DFT results

According to DD-RSH-CAM, a substitutional strontium impurity at the gallium site (Sr_Ga) in α-gallium mononitride has a spectral width of the emission at T = 300 K (e⁻ capture, initial q = 0) of 0.52 eV. According to r2SCAN+rVV10 with HSE06 band edges, Sr2Si(100) on a CdTe(110) substrate has a VBM of Sr2Si relative to CdTe of 0.98 eV and a CBM of Sr2Si relative to CdTe of 0.48 eV. At the DFT-PBEsol level, MgY4Se7 (Cm) shows a lowest optical phonon frequency at Γ (imaginary shown as negative) of 41.68 cm^-1. At the DFT-r2SCAN level, Pu2C3-type dithorium tricarbide shows an average Th Bader charge of 1.88 e and an average C Bader charge of -1.25 e. At the r2SCAN+rVV10 level, the La6SiSe2S3 (001) surface (#12) (La termination above S) shows a work function of 2.68 eV. According to r2SCAN+U, CrVO4-type titanium(III) orthophosphate (#63) (at 600 K) has a heat-carrier mean free path (median) of 17 nm, a median group velocity of heat-carrying phonons of 3.9 km/s and a median heat-carrier lifetime of 4.2 ps. According to DFT-HSE06, FeTe3O7Br (#14) has a computed lowest direct bandgap of 2.81 eV and a computed E_gap with SO coupling of 2.76 eV. According to MACE-MPA-0 (machine-learned potential), Pt4Ni5PdCu2 (#107) has a S-wave velocity of the polycrystalline material of 2.406 km/s and an elastic Debye temperature θ_D of 339.9 K. At the PET-OMat-S (machine-learned potential) level, AlNi4Sb (#216) shows a B_0 of 147 GPa. At the r2SCAN+rVV10 level, Cs4Ga2Se5 (#2) shows an elastic tensor component C11 of 16.7 GPa, an elastic tensor component C12 of 15.4 GPa, an elastic tensor component C13 of 10.8 GPa, an elastic tensor component C22 of 31.6 GPa, an elastic tensor component C23 of 15.9 GPa and an elastic tensor component C33 of 29.0 GPa. At the r2SCAN+rVV10 level, C2H4O (#14) shows an electron effective mass m* of 0.84 mₑ. At the r2SCAN+rVV10 level, In15SnBi4 (#123) shows a ρλ along the worst axis of 11.7 ×10⁻¹⁶ Ω m². At the DFT-r2SCAN level, LiHoSe2 (#166) shows a total (electronic + ionic) dielectric constant of 18.9. According to DFT-HSE06, NiRh2 (#139) has a volume per atom of 12.6 Å3/atom. At the DFT-HSE06 level, LiSr4CuO4(CO3)2 (#121) shows a computed lowest direct bandgap of 3.56 eV and a computed E_gap with SO coupling of 2.80 eV. At the DFT-r2SCAN level, the Ti7Mn8Sn5 (120) surface (#87) shows a specific surface energy of 1.46 J m-2. At the DFT-r2SCAN level, Ti6Nb4CoPd (I4/mmm) (+1% biaxial strain in the (110) plane) (remark: without LO-TO splitting) shows a highest phonon wavenumber at q = 0 (without LO–TO splitting) of 267 cm^-1. At the r2SCAN+rVV10 level, C2H3ClCu2N4S (#15) shows a hole mass along an axis tilted 3° from [101] of 12 mₑ and an effective hole mass parallel to b of 19 mₑ. At the DFT-r2SCAN level, Hf2Mn (#164) shows a spectral width of the hyperbolic regime of 0.00 eV and an average interband ε₂ between 800 and 2500 nm of 54. At the r2SCAN+rVV10 level, TeSe2 (#5) (at 300 K) shows a lattice contribution to the thermal conductivity along a within one grain of size 100 nm of 0.88 W/m-K, an intragranular κ_lat along the b axis (grain size 100 nm) of 1.3 W/m-K and a grain-interior phonon thermal conductivity parallel to c at 100 nm grain size of 2.8 W/m-K. At the DFT-r2SCAN level, Ca3U2PuN6 (#12) shows a ρλ along the worst axis of 92.6 ×10⁻¹⁶ Ω m² and a transport spin polarization of 99 %. According to DFT-r2SCAN, Sr2YAsO6 (#148) has an O 2p orbital occupancy per atom of 5.1 and an oxygen 2p band centre (filled states only, valence band top at zero) of -1.99 eV. According to DFT-r2SCAN, Zn2In3Ga9 (Immm) has a color coordinate L* of 95, a CIE a* of 0.00, a CIELAB b* of 0.00 and a colour coordinate C* (CIELAB) of 0.00. At the r2SCAN with HSE06 band edges level, S on P's site in Na3BP2 (P21/c) (site 4e at 0.0 0.72 0.36) shows a zero-phonon line (ZPL) for hole capture at q = 0 of 1.45 eV, a Franck–Condon relaxation energy on hole trapping by the 0 charge state of 1.14 eV, an average vibrational quantum for hole capture by a center of charge 0 of 48 meV, a Huang–Rhys factor (lower bound) for hole capture in the 0 charge state of 23.7 and a classical barrier ΔE_b for non-radiative hole capture in the 0 charge state of 0.02 eV. At the DFT-HSE06 level, cadmium metagermanate ilmenite (#148) shows a computed lowest direct bandgap of 3.38 eV and a computed E_gap with SO coupling of 3.22 eV. At the r2SCAN + SOC level, p-type carriers in terbium orthovanadate (TbVO4) (#141) shows a Seebeck coefficient S at T = 900 K and doping concentration 1e+18 cm⁻³ of 881 μV/K, a Seebeck coefficient S at T = 900 K and doping concentration 1e+19 cm⁻³ of 683 μV/K, a Seebeck coefficient S at T = 900 K and doping concentration 1e+20 cm⁻³ of 484 μV/K and a Seebeck coefficient S at T = 900 K and doping concentration 1e+21 cm⁻³ of 288 μV/K. According to DFT-r2SCAN, Mg2Ru5GaP2 (#127) has a B_0 of 190 GPa. According to DFT-r2SCAN, Ti8Co2Bi (#12) has an abs(m_spin) on Co (SOC) of 0.39 μ_B. According to r2SCAN+U, RaLaCrTiO6 (#216) has an energy separation to the next valence band of the same spin of 0.25 eV. At the DFT-r2SCAN level, Sr7Pt3 (#62) shows a volume per atom of 34.9 Å3/atom. Experiment gives Sr7Pt3 (Pnma) a volume of 34.24 Å³/atom (diffraction). According to DFT-r2SCAN, amorphous Al25.4Hf10.2La2.3O62 (remark: a learned potential made the glass) has a static dielectric constant ε_0 of 12.574. According to DFT-HSE06, β-Er(BH4)3 (remark: 4f levels left out) has a computed bandgap of 5.97 eV.